compound & method & ordered moment [μB] \\
\hline
MnNiSi (Pnma, powder, for Mn) & experiment & 2.6 \\
Co2Ti0.6Nb0.4Al (Fm-3m, for Co) & experiment & 0.55 \\